First-principles data

r2SCAN+rVV10 run on K2ReOCl5 in Pnma finished: number of electrons in occupied 3p states per Cl atom = 5.5, mean energy of the filled chlorine 3p states measured from the valence band edge = -3.38 eV
r2SCAN with HSE06 band edges run on ferroelectric orthorhombic hafnium oxide, F substituting for O, at (0.13, 0.43, 0.36), Wyckoff 4a finished: luminescence band width at 300 K for capture of a hole by the defect with charge 0 = 0.65 eV
r2SCAN+D3(BJ) run on Ta12S23Br in P31m, trigonal finished: average DOS within approximately ±0.4 eV of the Fermi level = 0.533 states/eV per atom
PBEsol run on BaMn2Ge2 in I4/mmm, tetragonal, biaxially strained by +2% in the (001) plane finished: cell parameter a = 4.109 Å, c = 12.08 Å, ρ_calc = 6.391 g/cm³, average nearest-neighbor distance = 2.604 Å, shortest Ge nearest-neighbour distance = 2.405 Å, maximum first-shell Ge–neighbour separation r_max = 2.405 Å [experiment: unstrained BaMn2Ge2 (I4/mmm): a = 4.473, c = 10.98 Å (270 K, neutron powder diffraction)]
r2SCAN+U run on BiMgCrO5 in P2_1/c, monoclinic finished: Bader volume averaged over Bi sites = 20.1 Å3, Bader volume averaged over Mg sites = 4.8 Å3, Bader volume averaged over Cr sites = 7.7 Å3, Bader volume averaged over O sites = 15.6 Å3
r2SCAN run on Ta6RhSn in Pm-3, cubic finished: number of electrons in occupied 5p states per Sn atom = 2.9, Sn 5p-band center vs. EF (occupied states) = -4.19 eV
PBEsol run on Sc2Rh4Cu2B in I4/mmm, tetragonal, neutral Sc antisite on the Cu site, cell size N_atoms = 36 finished: average DOS within approximately ±0.4 eV of the Fermi level = 0.258 states/eV per atom
r2SCAN run on CaPdTeO6 in P-31c, trigonal finished: formation energy = -1.5 eV atom⁻¹